Task: estimate the r2SCAN+rVV10 result for Ba<sub>2</sub>BiScO<sub>5</sub> (I4mm, tetragonal).
Answer: calculated least direct gap 3.40 eV

Task: estimate the HSEsol result for cesium auride (CsAu) (Cmcm, orthorhombic).
Answer: calculated least direct gap 0.20 eV and density 7.05 g/cm³
As measured, CsAu (CsCl type, Pm-3m) has a density of 7.065 g/cm³.

Q: What does HSE06 hybrid DFT give for Na<sub>2</sub>AgSb (Cmcm, orthorhombic)?
A: The calculated least direct gap is 1.15 eV.

Q: What does HSE06+D3 give for Cu<sub>3</sub>I<sub>2</sub>Cl (Cmc2<sub>1</sub>, orthorhombic)?
A: The calculated least direct gap is 2.70 eV, the density is 5.57 g/cm³ and the energy above competing phases is 14 meV/atom.

Q: What does HSE06 hybrid DFT give for lead(II) fluoride (PbF<sub>2</sub>) (Fm-3m, cubic)?
A: The calculated least direct gap is 5.86 eV.
Experimentally, it has a band gap of 5.84 eV (298 K, reflectance).

Q: What does HSE06 hybrid DFT give for Mg<sub>2</sub>CdF<sub>6</sub> (P-31m, trigonal)?
A: The calculated least direct gap is 7.68 eV.

Q: What does r2SCANh give for zincblende beryllia?
A: The calculated least direct gap is 9.52 eV, the density is 3.06 g/cm³ and the energy above competing phases is 8 meV/atom.
In experiments on BeO (P63mc), the density is 3.03 g/cm³ (293 K). In experiments on BeO (wurtzite, P63mc), the band gap is 10.5 eV (approximate value).

Task: estimate the HSE06 hybrid DFT result for Zn3(BO3)(PO4) (P-6).
Answer: calculated least direct gap 5.29 eV